DFT results

With r²SCAN, we obtain for CaAl2O4 (monocalcium aluminate) [P2_1] a volume per atom of 12.8 Å³/atom. Experiment gives CaAl2O4 (P21/c) a volume of 12.76 Å³/atom (diffraction).
Calculations on AlB2-type CrB2 [P6/mmm] (+2.25% biaxial strain in the (11-20) plane, other dimensions held) with r²SCAN yield an average nearest-neighbor distance of 1.933 Å, a shortest Cr–neighbor distance in the first coordination shell of 2.331 Å and a d_max from Cr to its first coordination shell of 2.356 Å.
With r²SCAN, we obtain for SnTa2MoSe3S3 [P3m1] a net magnetic moment μ of 0.00 μ_B/atom.
With r²SCAN, we obtain for platinum indium bismuth phosphide (Pt7InBi2P2) [I4/mmm] a hyperbolic window width of 0.00 eV and an average interband ε₂ between 800 and 2500 nm of 38.
Calculations on Sc2RuAuC [P4/mmm] with r²SCAN yield a single-crystal elastic constant C11 of 253 GPa, a single-crystal elastic constant C12 of 34.5 GPa, a single-crystal elastic constant C13 of 96.5 GPa, a single-crystal elastic constant C33 of 450 GPa, a single-crystal elastic constant C44 of 54.4 GPa and a single-crystal elastic constant C66 of 38.0 GPa.
With r²SCAN+U, we obtain for Ba3NiSb2O9 [P63mc] an E above hull of 0.0 meV per atom, a crystal density of 6.81 g/cm3 and a ΔHf (incl. SOC) of -2.338 eV atom⁻¹. In the lab, it shows a density of 6.64 g/cm³ (hexagonal elpasolite).
Calculations on calcium manganese chromium nitride (Ca2MnCrN4) [Pmmn] with r²SCAN (remark: elastically unstable) yield a single-crystal elastic constant C44 of -28.3 GPa, a single-crystal elastic constant C55 of 34.0 GPa and a single-crystal elastic constant C66 of 70.0 GPa.
With r²SCAN, we obtain for Y2Ni4GaSn3 intermetallic [P-4m2] an interband part of Im ε(ω) at a photon energy of 3 eV of 9.5 and an interband part of Im ε(ω) at a photon energy of 5 eV of 8.7.
With r²SCAN, we obtain for SrCuVO4(OH) [P2_12_12_1] an electron m* (∥ b) of 9.0 m_e, an electron effective mass along c of 9.2 m_e and an electron mass parallel to the a-axis of 40 m_e.
With r²SCAN, we obtain for Ni2ZnAl2 intermetallic [P-3m1] a ΔHf of -0.45 eV atom⁻¹.
With r²SCAN+rVV10, we obtain for barium zinc tin selenide (Ba2ZnSnSe5) [Cmc2_1] a hole effective mass along [001] of 0.34 m_e, a hole effective mass along a of 1.3 m_e and a hole effective mass along the b axis of 1.5 m_e.
Calculations on GaSnON [Pca21] with r²SCAN+rVV10 yield a B/G of 1.57, a longitudinal sound velocity of 3.79 km s⁻¹, a transverse sound velocity of 2.23 km s⁻¹, an average speed of sound of 2.47 km s⁻¹, a Debye temperature of 294 K and a glass limit of κ_lat of 0.73 W m⁻¹ K⁻¹.
Calculations on amorphous La52Nb48 oxide with r²SCAN+rVV10 (remark: a learned potential made the glass) yield an ion-clamped dielectric constant of 4.35 and a static dielectric constant κ of 23.2.
Calculations on n-type carriers in calcium aluminum antimonide (Ca5Al2Sb6) [Pbam] with r²SCAN + SOC (remark: The undoped crystal's own electrons and holes change the coefficient by 10 μV/K or more up to 10¹⁹ per cm³ at 600 K and up to 10²⁰ at 900 K, and the second set's often at heavier doping and lower temperature too. Those values, of which some even have their sign reversed, hang on the gap, and on giving electrons and holes the same relaxation time. r2SCAN usually makes a gap too narrow. HSE06 gives these bands a gap of 0.55 eV) yield a maximum S²σ/τ at 300 K of 8.0 ×10¹⁰ W/(m K² s), a maximum S²σ/τ at 600 K of 14 ×10¹⁰ W/(m K² s) and a maximum S²σ/τ at 900 K of 16 ×10¹⁰ W/(m K² s).
With HSE, we obtain for AgCuCdSiSe4 [I-4] (+3.6% uniaxial deformation along [110], cell otherwise fixed) a min. optical phonon freq. at Γ (imag. as negative) of 40.61 cm⁻¹.
Calculations on amorphous Si0.22Se0.78 with r²SCAN+rVV10 (remark: a learned potential made the glass) yield a mass per unit volume of 3.589 g/cm3, a Young's modulus of 11.236 GPa, a mean coordination number of 2.440, an average bond length of 2.309 Å and a formation energy E_f of -0.252 eV atom⁻¹.